Simulation summary

[r²SCAN+rVV10 with HSE06 band edges] K2PdCl4(001)/K2PtCl6(100) junction: valence offset (film less substrate) = 0.88 eV, conduction offset (film less substrate) = 1.01 eV
[r²SCAN+rVV10] tetragonal Ba5Bi2O2 [P4/mmm, No. 123]: bulk modulus = 40 GPa
[DFT-r2SCAN] tetragonal ZnBe3O4 [I-42m, No. 121]: volume = 8.0 Å³ per atom
[r²SCAN+rVV10] monoclinic LaSe2 [P21/c, No. 14]: rms displacement along one axis at 0 K (La) = 0.036 Å, rms displacement along one axis at 0 K (Se) = 0.043 Å
[DFT-r2SCAN] triclinic SrCa2Si3O9 [P-1, No. 2]: hole mass (along [110]) = 1.1 m_e, hole mass (at 14° from [1−1−1]) = 45 m_e
[r²SCAN+rVV10] triclinic Rb4PdAs2S8 [P-1, No. 2]: formation energy = -0.85 eV per atom
[DFT-r2SCAN] orthorhombic MgCuP [Pnma, No. 62]: percent change of axes for 1 percent of volume (a) = 0.35, percent change of axes for 1 percent of volume (b) = 0.33, percent change of axes for 1 percent of volume (c) = 0.31
[r²SCAN+rVV10] triclinic GeB2O5 [P1, No. 1]: formation energy = -2.20 eV per atom
[r²SCAN+U shifted to the HSE06 gap] Ba4FeTaO8 [Cmmm]: refractive index at long wavelengths = 2.05, electronic permittivity = 4.19, refractive index at 589 nm = 2.10, birefringence at long wavelengths = 0.043, birefringence at 589 nm = 0.053, Abbe number = 25
[DFT-r2SCAN] Pd7Se2 [P21/c], dilute Mn solute (remark: it replaces Pd; with a chemical potential of -0.02 eV for the replaced atom): heat of solution from its element = -0.73 eV
[PET-OMAD-S (machine-learned potential)] L12 TiAl3 [Pm-3m, No. 221], +0.5% [110] uniaxial strain: energy relative to the unstrained cell = 0.211 meV/atom, uniaxial stress, positive in tension = 0.811 GPa
[DFT-r2SCAN] tetragonal Rb2PuO5 [P4/mmm, No. 123]: resistivity times mean free path along worst axis = 204 ×10⁻¹⁶ Ω m², spin polarisation of current = -100 %
[DFT-r2SCAN] orthorhombic Ta2Co3 [Fdd2, No. 43]: interband ε2 (3 eV) = 21, interband ε2 (5 eV) = 13
[DFT-r2SCAN] NiAs-type IrSn(10-11) surface [P63/mmc, No. 194], terminated by a half-occupied layer of Ir over Sn: surface energy = 1.62 J/m²
[HSEsol] orthorhombic ScNbO4 [Cmc21, No. 36], under biaxial strain of +2.4% in the (001) plane, other dimensions fixed: calculated smallest direct gap = 4.351 eV, energy relative to the unstrained cell = 14.29 meV/atom, mean in-plane stress, positive in tension = 7.454 GPa [measured: ScNbO4 (P2/c): optical gap 4.8 eV (from a fit with excitons, not a Tauc plot, at room temperature, by diffuse reflectance, on a powder)]
[DFT-r2SCAN] La2Au3Si [Fmmm]: reflectance (450 nm) = 41 %, reflectance (550 nm) = 52 %, reflectance (633 nm) = 56 %, reflectance (650 nm) = 56 %
[DFT-r2SCAN] rhombohedral KPtF6 [R-3m, No. 166]: volume = 14.8 Å³ per atom
[HSE06+D3] RhGaSe3 [P21/m], sheet, 3 layers: cleavage energy = 0.24 J/m²
[r²SCAN+rVV10] tetragonal Tl5Hg2I4Br5 [I4/mcm, No. 140]: field gradient Vzz (I) = 51.8 ×10²¹ V/m², field gradient's asymmetry (I) = 0.36, quadrupole coupling size (I) = 862 MHz, highest NQR line (I) = 252 MHz
[r²SCAN+rVV10] monoclinic N3SO2F [Cc, No. 9]: formation energy = -0.50 eV per atom
[DFT-r2SCAN] CrB-type HfAl: highest mode slope = 4.7 cm-1/GPa, highest mode Gruneisen parameter = 1.44, least Gruneisen parameter of modes from 50 cm-1 = 1.04, bulk modulus = 124 GPa
[HISS] orthorhombic BaSrIr4Ge4 [Cmmm, No. 65]: density of states within about 0.2 eV of the Fermi level = 0.191 states/eV per atom
[r²SCAN+rVV10] triclinic C16H20N8O8Zn [P-1, No. 2]: mean electron effective mass = 6.10 electron masses
[r²SCAN+rVV10] KAg2RuBr8 [P-1]: electrons per atom (filled shells, K 3p) = 6.0, band centre from the Fermi level (filled shells, K 3p) = -12.55 eV, electrons per atom (filled shells, Ag 4d) = 9.8, band centre from the Fermi level (filled shells, Ag 4d) = -2.98 eV, electrons per atom (filled shells, Ru 4d) = 6.6, band centre from the Fermi level (filled shells, Ru 4d) = -2.94 eV